Experimental results

- H2O (R-3, hexagonal axes, 108 atoms per cell, diffraction): unit cell volume (measured) 912.8 Å³, or 8.45 Å³ per atom